Simulation summary

Experiment gives TaC (Fm-3m) a volume of 11.04 Å³/atom (diffraction). When B1 tantalum monocarbide is calculated with PBE, the V/N is 11.2 Å³ per atom.

Measurements on unstrained BN (F-43m) find a volume of 5.91 Å³/atom (diffraction). We ran PBEsol on c-boron nitride (+1% biaxial strain in the (001) plane) and found that its V/N is 6.0 Å³ per atom.

When CsI (Pm-3m) is measured, the volume is 47.62 Å³/atom (diffraction). We ran PBE on caesium iodide (CsI) in #38 and found that its V/N is 234.2 Å³ per atom.

When PdTl3I in #221 is calculated with r²SCAN+rVV10, the V/N is 30.7 Å³ per atom.

In the lab, GdBO3 (P63/mmc) shows a volume of 12.60 Å³/atom (diffraction). We ran r²SCAN+rVV10 on gadolinium orthoborate (GdBO3) in #4 and found that its V/N is 11.6 Å³ per atom.

In experiments on SiO2 (P3121), the volume is 12.62 Å³/atom (diffraction). When alpha-quartz silicon dioxide in #152 is calculated with PBEsol, the V/N is 12.9 Å³ per atom.

As measured, K3W2Cl9 (P63/m) has a volume of 25.86 Å³/atom (diffraction). We ran r²SCAN on potassium enneachloroditungstate(III) (K3W2Cl9) in #146 and found that its V/N is 26.2 Å³ per atom.

When Zr3Cd2B4 in #164 is calculated with r²SCAN, the V/N is 14.2 Å³ per atom.